Calculated properties

We ran PET-OMAD-S (machine-learned potential) on BaAgSF (P4/nmm) and found that its shear modulus (Hill average) is 27.88 GPa, its Young's modulus (Hill average) is 71.83 GPa, its elastic constant C11 is 102.9 GPa, its elastic constant C12 is 33.60 GPa, its elastic constant C13 is 41.54 GPa and its elastic constant C33 is 73.49 GPa. We ran DFT (PBE) on antifluorite Li2Se (Fm-3m) (+1.6% uniaxial strain along [001]) and found that its hole mass (harmonic mean over directions) is 0.589 m_e, its energy relative to the unstrained cell is 0.836 meV/atom and its uniaxial stress, positive in tension is 0.945 GPa. When unstrained ZnO (P63mc) is measured, the volume is 11.90 Å³/atom (293 K, diffraction). We ran PET-OMat-S+D3(BJ) (machine-learned potential) on zinc-blende ZnO (ε$_{biax}$ = -1.2% in the (001) plane) and found that its volume is 12.0 Å³ per atom. When MgTaNbO$_{6}$ (P4$_{2}$nm) (ε$_{biax}$ = +0.75% in the (001) plane) is calculated with HSE06@PBE, the calculated smallest direct gap is 4.407 eV. When RuB (P-6m2) is calculated with r2SCAN meta-GGA, the density is 9.24 g/cm³, the energy above competing phases is -58 meV/atom, the cohesive energy is 6.60 eV/atom and the states at Fermi level is 0.25 per eV per atom. As measured, CdGa2Te4 (I-4) has a volume of 31.32 Å³/atom (diffraction). We ran HSEsol on CdGa$_{2}$Te$_{4}$ (I$\bar{4}$2m) and found that its volume is 31.2 Å³ per atom. When LiBaSb (P6$_{3}$/mmc) is calculated with GW (G₀W₀@PBE), the calculated smallest direct gap is 1.340 eV. Experimentally, LuPd2In (Fm-3m) has a = 6.635 Å (powder X-ray diffraction). When Heusler LuPd$_{2}$In (Fm$\bar{3}$m) is calculated with DFT (PBEsol), the density is 11.51 g/cm³, the mean distance to the nearest neighbour is 2.866 Å, the lattice constant a is 6.619 Å and the mean distance from the Lu site to its 8 nearest neighbours is 2.866 Å. When LuYHg2 (Fm-3m) is calculated with r2SCAN with the coupling to phonons, the Sommerfeld coefficient γ in r2SCAN is 8.39 mJ/(mol K²). In the lab, Rb2Te (Fm-3m) shows a = 8.49 Å (powder). In the lab, Rb2Te (phase not stated) shows a density of 3.62 g/cm³ (pycnometric). We ran DFT (PBEsol) on antifluorite Rb2Te (Fm-3m) and found that its density is 3.307 g/cm³, its mean distance to the nearest neighbour is 3.651 Å, its lattice constant a is 8.433 Å and its mean distance from the Rb site to its 4 nearest neighbours is 3.651 Å. We ran r2SCAN meta-GGA on ThSe$_{2}$ (P$\bar{6}$2m) and found that its static permittivity is 34.1. As measured, YMnGe (Pnma) has a volume of 19.69 Å³/atom (diffraction). We ran r2SCAN meta-GGA on YMnGe (Pnma) and found that its volume is 20.0 Å³ per atom. When Sc$_{2}$PC$_{2}$ (I4/mmm) (using the Sc$_{2}$BC$_{2}$ cell parameters) is calculated with DFT (PBE), the density of states within about 0.2 eV of the Fermi level is 0.312 states/eV per atom. We ran r2SCAN meta-GGA on Sr$_{5}$PtCdTl (Fmmm) and found that its density is 5.51 g/cm³ and its cohesive energy is 2.72 eV/atom. When Pb$_{4}$Te$_{2}$SSe (Pmmm) is calculated with r2SCAN meta-GGA (remark: doubtful: the cell and its end members may not have kept one structure), the energy of mixing from Pb4S3Se and Pb4Te3Se in the Pmmm structure is 49.30 meV/atom. We ran r2SCAN meta-GGA on SrRu$_{2}$O$_{6}$ (Pmn2$_{1}$) and found that its density is 5.74 g/cm³, its energy above competing phases is 144 meV/atom and its cohesive energy is 5.01 eV/atom. We ran r2SCAN meta-GGA on LaZn$_{2}$Sb$_{2}$ (P$\bar{3}$m1) (non-spin-polarized) and found that its shear modulus is 22 GPa and its Young's modulus is 60 GPa. In experiments on FeF2 (amorphous), the saturation moment per atom is 1.3 μB (film, approximate; saturated at high field, below 21 K, magnetization). When rutile FeF$_{2}$ is calculated with r2SCAN meta-GGA, the net moment is 0.00 μB per atom. We ran r2SCAN meta-GGA on Ba2LaNbO6 (C2/m) and found that its density is 6.18 g/cm³ and its cohesive energy is 6.44 eV/atom. When TaC (Fm-3m) at ambient pressure is measured, the volume is 11.04 Å³/atom (diffraction). When rock-salt TaC (at 4 GPa) is calculated with DFT (PBEsol), the volume is 10.8 Å³ per atom. When Ca$_{4}$Mg$_{4}$Fe$_{3}$H$_{22}$ (P$\bar{4}$3m) is calculated with r2SCAN meta-GGA, the net moment is 0.00 μB per atom. When Hg3Te2Br2 (I213) is measured, the density is 7.59 g/cm³ (cubic, calculated from X-ray cell). When Hg$_{3}$Te$_{2}$Br$_{2}$ (I2$_{1}$3) is calculated with r2SCAN+rVV10, the density is 7.69 g/cm³, the energy above competing phases is -57 meV/atom and the cohesive energy is 1.87 eV/atom. We ran r2SCAN+D4 on BPH$_{3}$F$_{5}$ (P2$_{1}$/m) and found that its calculated band gap is 7.45 eV. We ran r2SCAN+D4 on (PCl4)(SeCl5) (P4/nmm) and found that its net moment is 0.00 μB per atom. We ran MACE-MPA-0+D3(BJ) (machine-learned potential) on RbKCu2O4 (Amm2) (remark: doubtful: it relaxed to a cell whose proportions differ from the given one's by over 8%) and found that its energy of formation is -1.13 eV per atom. When Hf$_{2}$PbC MAX phase is calculated with r2SCAN meta-GGA, the energy of formation is -0.72 eV per atom. As measured, LuN (Fm-3m) has a density of 11.59 g/cm³ (NaCl type) and a = 4.753 Å (NaCl type). We ran DFT (PBEsol) on LuN (Fm$\bar{3}$m) and found that its density is 12.01 g/cm³, its mean distance to the nearest neighbour is 2.355 Å, its lattice constant a is 4.710 Å and its mean distance from the Lu site to its 6 nearest neighbours is 2.355 Å. When a neutral silicon vacancy (VSi) in ScInSi$_{2}$O$_{7}$ (C2) (pure-element reservoirs, 33-atom supercell) is calculated with DFT (PBEsol), the defect formation energy is 15.49 eV. When PbMn$_{3}$O$_{6}$ (R3) is calculated with r2SCAN meta-GGA, the energy of formation is -1.82 eV per atom. We ran r2SCAN+rVV10 on Ba$_{2}$ZnCl$_{6}$ (P2$_{1}$/c) and found that its density is 3.97 g/cm³, its energy above competing phases is 28 meV/atom and its cohesive energy is 4.03 eV/atom. We ran r2SCAN+U+V on CsMn$_{2}$F$_{6}$ (Imma) (element: Mn) and found that its mean U by linear response in r2SCAN is 6.37 eV and its mean V to the ligands by linear response in r2SCAN is 1.39 eV. We ran r2SCAN meta-GGA on HfO(ClO$_{2}$)$_{2}$ (C222) and found that its density is 3.88 g/cm³, its energy above competing phases is 349 meV/atom and its cohesive energy is 4.01 eV/atom.